DFT results

Q: What does r²SCAN+rVV10 give for amorphous Al0.64Zn0.36O1.32 (remark: a learned potential made the glass)?
A: The average Born dynamical charge of aluminum is 2.70 e, the average Born dynamical charge of oxygen is -1.86 e and the average Born dynamical charge of zinc is 2.05 e.

Q: What does r²SCAN+rVV10 shifted to the HSE06 gap give for C6H11N3O6 in P-1?
A: The refractive index at 589 nm for light polarized at 23° to b is 1.44, the principal index of refraction at λ = 589 nm with vibration direction 50° from c is 1.76 and the principal index of refraction at λ = 589 nm with vibration direction 40° from c is 1.80.

Q: What does r²SCAN give for the Y-Mg-Pd compound YMg5Pd in Cmcm?
A: The plasma energy is 4.19 eV, the RMS Fermi velocity is 6.38 ×10⁵ m/s, the electrical resistivity times electron MFP is 18.9 ×10⁻¹⁶ Ω m², the minimum unscreened plasma frequency is 3.19 eV, the largest principal plasma frequency is 5.56 eV and the ρ0λ along the best axis is 11.2 ×10⁻¹⁶ Ω m².

Task: estimate the r²SCAN with HSE06 band edges result for terbium replacing strontium in Sr3W2O9 (strontium tungsten oxide) in C2/c (4e site (0, 0.24, 0.25)) (remark: further charges may be stable; 4f levels left out).
Answer: (+1/0) CTL above the VBM 3.57 eV and (+1/0) CTL below the CBM 0.73 eV

Task: estimate the r²SCAN result for Ru2Si (ruthenium silicide) in Pnma (at a temperature of 300 K).
Answer: wavenumber below which vibrational modes carry 50% of the heat current 79 cm-1 and wavenumber below which vibrational modes carry 90% of the heat current 180 cm-1

Task: estimate the r²SCAN result for Ta4AlC2As in P-6m2.
Answer: PDOS(EF) of tantalum 5d orbitals per eV per atom of Ta 0.50, PDOS(EF) of aluminum 3p orbitals per eV per atom of Al 0.14, PDOS(EF) of carbon 2p orbitals per eV per atom of C 0.077, PDOS(EF) of arsenic 4s orbitals per eV per atom of As 0.034 and PDOS(EF) of arsenic 4p orbitals per eV per atom of As 0.11

Q: What does r²SCAN give for the Mn-Pd compound Mn11Pd21 in P4/mmm?
A: The average energy of a set of vacancies is 1.22 eV.

Task: estimate the Boltzmann equation in r²SCAN+rVV10 result for corundum-type Mg4Ta2O9 in P-3c1.
Answer: relative coherence contribution to the lattice thermal conductivity at 300 K (BTE, r2SCAN) 6.00 %, lattice thermal conductivity anisotropy κ_max/κ_min at 300 K (dispersion-corrected r2SCAN) 1.12, lattice thermal conductivity along the least conductive direction at 300 K (dispersion-corrected r2SCAN) 8.19 W/m·K, r2SCAN+vdW average phonon linewidth-to-frequency ratio at 300 K 1.5 % and direction-averaged lattice contribution to the thermal conductivity at 300 K from Boltzmann transport theory at the r2SCAN level 8.53 W/m·K

Q: What does r²SCAN+rVV10 give for orthorhombic zinc germanium nitride (010) on top of trigonal barium antimonate (10-12)?
A: The work of separation is 1.59 J/m^2, the shortest interatomic distance across the interface is 1.82 Å and the interface dipole (ID) is 0.65 eV.

Task: estimate the HSE06 + spin-orbit coupling result for the Al0.625In0.375As–Ga0.3125In0.6875As heterointerface, (001) orientation, at the in-plane lattice constant of InP.
Answer: conduction band offset Ec(second layer) − Ec(first layer) -0.800 eV, valence band offset Ev(first layer) − Ev(second layer) -0.333 eV, calculated energy gap of the first layer 1.611 eV and calculated energy gap of the second layer 0.477 eV

Q: What does r²SCAN+U give for Ag3UBr2F6 in C2/m?
A: The mean atomic volume is 20.4 A^3/atom.

Task: estimate the r²SCAN result for Pb2FeWO6 (lead iron tungsten oxide) in Fm-3m.
Answer: lowest ω_opt(Γ) (< 0 if imaginary) -115.4 cm-1

Task: estimate the HSE06 result for an interstitial chlorine atom in amorphous Al–O (40 at.% Al and 60 at.% O) (remark: this method missed its lab check; a learned potential made the glass).
Answer: standard deviation over sites of the vertical charge transition level above the VBM, charge +1 to 0 0.43 eV and standard deviation over sites of the vertical charge transition level above the VBM, charge 0 to -1 0.42 eV

Task: estimate the r²SCAN+rVV10 result for the Rb-Na-Bi compound RbNa5Bi2 in Immm.
Answer: mean atomic volume 38.4 A^3/atom

Q: What does r²SCAN+rVV10 give for the 121Sb Mössbauer effect in Ba3SbO in Pm-3m?
A: The Sb IS vs. InSb is 1.33 mm/s and the Sb quadrupole coupling constant is 0.00 mm/s.

Task: estimate the r²SCAN with HSE06 band edges result for an interstitial lithium atom in Ta2O5 (tantalum pentoxide) in Cm (at the allowed chemical potentials that minimize its formation energy) (remark: further charges may be stable).
Answer: defect formation enthalpy with the Fermi energy at midgap -0.29 eV

Q: What does r²SCAN give for CdSnGeAsP in P1?
A: The bulk-to-shear modulus ratio is 1.89, the P-wave velocity VP is 4.20 km s⁻¹, the shear wave velocity is 2.34 km s⁻¹, the average elastic wave velocity vm is 2.60 km s⁻¹, the Debye temperature TD is 268 K and the minimum phonon thermal conductivity is 0.59 W/m·K.

Task: estimate the r²SCAN + spin-orbit coupling result for n-type carriers in TiP-type hafnium phosphide (remark: The undoped crystal's own electrons and holes change the coefficient by 10 μV/K or more up to 10²¹ per cm³ at 300 K, up to 10²¹ at 600 K and up to 10²¹ at 900 K, and the second set's often at heavier doping and lower temperature too. Those values hang on the overlap, and on giving electrons and holes the same relaxation time. r2SCAN can close a real gap).
Answer: 600 K Seebeck coefficient when doped to 1e+18 carriers per cubic centimeter -25 μV/K, 600 K Seebeck coefficient when doped to 1e+19 carriers per cubic centimeter -25 μV/K, 600 K Seebeck coefficient when doped to 1e+20 carriers per cubic centimeter -26 μV/K and 600 K Seebeck coefficient when doped to 1e+21 carriers per cubic centimeter -27 μV/K

Task: estimate the r²SCAN result for Ca2BiNbO6 in Cmc21.
Answer: position of the strongest Raman peak 834 cm-1, % of total integrated Raman intensity in the dominant peak 20, Raman efficiency of the strongest peak 150 ×10⁻⁹ per cm per sr, sum of the scattering efficiencies of all Raman lines 740 ×10⁻⁹ per cm per sr and average electronic dielectric constant 3.80

Task: estimate the PBEsol + spin-orbit coupling result for Pt5InSi (platinum indium silicide) in P4/mmm.
Answer: ħω_p 3.8 eV, root mean square electron velocity on the Fermi surface 0.42 ×10⁶ m/s, spin-summed density of states at the Fermi energy 0.51 per eV per atom, dimensionless electron–phonon coupling (EPC) strength λ 0.30, λtr 0.31 and phonon energy at which the cumulative transport electron-phonon coupling reaches half its total 11 meV

Task: estimate the PBEsol result for Na2SnGeCl6 in R3.
Answer: lowest ω_opt(Γ) (< 0 if imaginary) 46.92 cm-1, mean electronic dielectric constant ε∞ 3.605, zero-frequency electronic refractive index (directional average) 1.899 and birefringence (ne − no) -0.001

Task: estimate the r²SCAN result for the Ca-V-Ga compound CaV2Ga4 in I4/mmm.
Answer: principal component of the electric field gradient at the calcium site 1.59 ×10²¹ V/m², electric field gradient asymmetry η at the calcium nucleus 0.00, absolute value of the nuclear quadrupole coupling constant of calcium 1.57 MHz, highest NQR transition frequency for Ca 0.335 MHz, principal component of the electric field gradient at the vanadium site -4.33 ×10²¹ V/m² and electric field gradient asymmetry η at the vanadium nucleus 0.00

Q: What does PET-OMat-S (machine-learned potential) give for BeCdHg2Te4 in I-4?
A: The polycrystalline transverse sound velocity is 1.613 km s⁻¹ and the Debye characteristic temperature from elastic data is 168.2 K.

Q: What does SevenNet-0 (machine-learned potential) give for the Mn-V-Rh compound MnVRh10 in Imm2 (remark: not the ground state)?
A: The ΔEf is -0.14 eV atom⁻¹.

Q: What does r²SCAN+rVV10 give for CH4CsN3 in Pnma?
A: The Cs 5p orbital occupancy per atom is 6.0, the barycentre of the filled part of the Cs 5p band referenced to the valence band edge Ev is -7.75 eV, the C 2p orbital occupancy per atom is 1.8, the barycentre of the filled part of the C 2p band referenced to the valence band edge Ev is -5.72 eV, the N 2p orbital occupancy per atom is 4.2 and the barycentre of the filled part of the N 2p band referenced to the valence band edge Ev is -3.73 eV.

Task: estimate the r²SCAN+rVV10 result for C18H15NO6 in P-1.
Answer: hole effective mass mh* at 4° to the [1−10] axis 18 m0

Task: estimate the r²SCAN result for V4SiSe4S4 in F-43m.
Answer: principal component of the electric field gradient at the selenium site 27.3 ×10²¹ V/m², electric field gradient asymmetry η at the selenium nucleus 0.01, principal component of the electric field gradient at the sulfur site -2.96 ×10²¹ V/m², electric field gradient asymmetry η at the sulfur nucleus 0.13, absolute value of the nuclear quadrupole coupling constant of sulfur 4.97 MHz and highest NQR transition frequency for S 2.49 MHz

Task: estimate the r²SCAN result for a neutral As-on-Sb antisite (next to 4 Al) in InAl3AsSb3 in Pm (32-atom cell).
Answer: mean outward displacement of first-shell atoms from the defect site -0.139 Å and maximum displacement of a host atom from its unrelaxed position 0.149 Å

Task: estimate the PBEsol result for the Hg-Fe compound HgFe in P4/mmm (remark: not the ground state).
Answer: mean atomic volume 15.9 A^3/atom

Q: What does r²SCAN + spin-orbit coupling give for Ag3(SeO4)F in P-43m (remark: The undoped crystal's own electrons and holes change the coefficient by 10 μV/K or more up to 10¹⁸ per cm³ at 600 K and up to 10²⁰ at 900 K, and the second set's often at heavier doping and lower temperature too. Those values, of which some even have their sign reversed, hang on the gap, and on giving electrons and holes the same relaxation time. r2SCAN usually makes a gap too narrow. HSE06 gives these bands a gap of 1.97 eV)?
A: The S (undoped, 600 K) is -412 μV/K and the S (undoped, 900 K) is -292 μV/K.

Task: estimate the r²SCAN result for cubic BaZrO3 in Pm-3m.
Answer: mean atomic volume 14.9 A^3/atom
When BaZrO3 (Pm-3m) is measured, the volume is 14.73 Å³/atom (diffraction).

Q: What does r²SCAN+rVV10 give for MnPt2Se6 in C2/m (spins alternating (010) planes)?
A: The mean atomic volume is 22.4 A^3/atom.